AlCo$_{6}$Mn$_{5}$ (Cmmm, No. 65), pH: 7 by a Pourbaix diagram (r2SCAN, with tabulated energies of ions and oxides) → driving force to decompose in water at pH 7 and 1.23 V 3.89 eV per atom, share of its atoms other than O and H that dissolve or leave as gas at pH 7 and 1.23 V 0.00 %, volume of the solids with oxygen that it turns into at pH 7 and 1.23 V, over its own 2.5